First-principles data

r2SCAN meta-GGA gives MgCr9Te10 in P-3m1 a V/N of 24.0 Å3/atom.
PET-OMat-S (machine-learned potential) gives cubic Ir7Cr in Fm-3m, #225 ((111) in-plane biaxial strain of +1.5%) a V/N of 14.6 Å3/atom.
r²SCAN+U gives tetragonal NpLi2F8 in I4/mmm, #139 a V/N of 12.2 Å3/atom.
DFT (PBEsol) predicts that Nb10MnRe in I4/mmm has a V/N of 16.6 Å3/atom.
r2SCAN meta-GGA gives ZnSc2S4 in Fd-3m a V/N of 20.6 Å3/atom.
r2SCAN meta-GGA predicts that Ca3Cu2Ga7 in R-3m has a V/N of 18.4 Å3/atom.
r2SCAN meta-GGA gives Sc10Mg5B12F3 in P31m a V/N of 13.8 Å3/atom.
LAK gives tetragonal MgAg5Ca in I-4m2, #119 a V/N of 21.6 Å3/atom.
In the lab, BeO (P63mc) shows a volume of 6.90 Å³/atom (diffraction). r²SCAN+D3(BJ) predicts that wurtzite BeO has a V/N of 6.8 Å3/atom.
Experiment gives SnAuSc (F-43m) a volume of 22.04 Å³/atom (diffraction). OFR2 gives hexagonal SnAuSc in P-62m, #189 a V/N of 20.7 Å3/atom.
r2SCAN meta-GGA gives monoclinic PdCu2F6 in C2/c, #15 a V/N of 13.4 Å3/atom.
HSE06 hybrid DFT predicts that monoclinic ZrHf3Se8 in P2/m, #10 has a V/N of 25.1 Å3/atom.
PET-OMAD-S (machine-learned potential) predicts that orthorhombic Pt3K2Te4 in Fmmm, #69 has a V/N of 29.4 Å3/atom.
r²SCAN+rVV10 predicts that Rb3Ce3MgS8 in R-3m has a V/N of 29.1 Å3/atom.
r2SCAN meta-GGA predicts that tetragonal Cu4YCaSi4 in P4/mmm, #123 has a V/N of 15.8 Å3/atom.
r2SCAN meta-GGA predicts that hexagonal Ga2Au2HfLa in P-6m2, #187 has a V/N of 20.9 Å3/atom.
DFT (PBEsol) predicts that hexagonal AuYO2 in P63/mmc, #194 ((0001) in-plane biaxial strain of -0.5%) has a V/N of 16.1 Å3/atom.
N12 predicts that orthorhombic Pt4La2Mg3Ca in C222, #21 has a V/N of 21.8 Å3/atom.
r2SCAN meta-GGA gives hexagonal SnNi6Mg in P-6m2, #187 a V/N of 12.2 Å3/atom.
r2SCAN meta-GGA gives pyrochlore Sc2Mn2O7 a V/N of 10.0 Å3/atom.
r2SCAN meta-GGA predicts that tetragonal Rh2ZrSi2 in I4/mmm, #139 has a V/N of 15.2 Å3/atom.
r²SCAN+D3(BJ) gives trigonal Ga3In5Te4Se4 in P3m1, #156 ((0001) in-plane biaxial strain of -0.5%) a V/N of 30.5 Å3/atom.
r2SCAN meta-GGA predicts that Zr4PdC2 in Cmcm has a V/N of 16.4 Å3/atom.
PET-OMAD-S (machine-learned potential) gives LaZnAl2Si in I4mm a V/N of 18.7 Å3/atom.